crystal; symmetry; system; theory; cell volume per atom [Å3/atom]; experiment
K3SbS4; I-43m; no spin; HSEsol; 28; K3SbS4 (Cmc21): volume = 29.12 Å³/atom (diffraction)
tetragonal TiNbRh₆In₄; I4/mmm, No. 139; -; HSE12s; 16; -
tetragonal Cu₂BeGeTe₄; I4̄, No. 82; -; HSE; 26; -
Ba2CaCrN4; Pmmn; -; r²SCAN; 18; -
CrPd2Pt9; P4/mmm; -; r²SCAN; 15; -
tetragonal HfGeSe₄; I4₁/a, No. 88; -1.2% axial strain in the [100] direction; HSE; 22; -
tetragonal MgCrRh₂; P4/mmm, No. 123; -; r²SCAN; 14; -
monoclinic Ca₂HfVO₆; C2/m, No. 12; -; r2SCAN+U; 12; -
GdVO4; P4/nbm; -1% uniaxial strain along [110]; MACE-MPA-0+D3(BJ) (machine-learned potential); 12; unstrained GdVO4 (I41/amd): volume = 13.63 Å³/atom (diffraction)
monoclinic Ca₂Ag₂US₆; C2/m, No. 12; -; r2SCAN+rVV10; 24; -
tetragonal KCdAs; P4/nmm, No. 129; -; r2SCAN+rVV10; 27; -
Ca3NbVO8; Cm; -; HSE; 14; -
rhombohedral Sc₄C₂S; R3̄m, No. 166; -; r²SCAN; 16; -
cubic AuCu₇; Fm3̄m, No. 225; -; HSE; 13; -
cubic TaV₃Pt₄Al₄; P4̄3m, No. 215; -; HSE; 17; -
tetragonal HfTiN; P4/nmm, No. 129; -; GGA-PBEsol; 13; -
CdRuF6; R-3; -; r²SCAN; 14; -
Ga2S3; Cm; -; r²SCAN; 24; Ga2S3 (Cc): volume = 21.34 Å³/atom (294 K, diffraction)
Nb3Se; P42/nbc; no spin; r²SCAN; 17; -
orthorhombic HoCrB₄; Pbam, No. 55; -; HSE; 10; -
K4Au4SnPb; C2; -; PET-MAD-S 1.6 (machine-learned potential); 30; -
cubic MnCo₇; Fm3̄m, No. 225; -; r²SCAN; 11; -
tetragonal KZn₄P₂As; P4/mmm, No. 123; -; MACE-MPA-0+D3(BJ) (machine-learned potential); 20; -
triclinic C₄H₁₂F₄O₂Se₂Sn₂; P1̄, No. 2; at 2 GPa; r2SCAN+D3(BJ)-ATM; 11; -
tetragonal Sr₂CaGaN₃; P4/mmm, No. 123; -; SOGGA; 18; -
orthorhombic scandium orthovanadate (ScVO₄); Cmcm, No. 63; -; r²SCAN; 13; ScVO4 (I41/amd): volume = 11.79 Å³/atom (296 K, diffraction)
orthorhombic Y₃Ni₃In; Cmcm, No. 63; -; r²SCAN; 20; -
rhombohedral PbGe₁₁Si₂; R3m, No. 160; -; PET-OMat-S (machine-learned potential); 25; -
tetragonal LuMn₂Ga₂C; P4/mmm, No. 123; -; r²SCAN; 15; -
monoclinic NaAgZrTe₃; P2₁/m, No. 11; -; r2SCAN+rVV10; 28; -
tetragonal K₂CaNpF₈; I4̄m2, No. 119; -; r²SCAN; 16; -
La2AsTe; R-3m; -; r2SCAN+rVV10; 32; -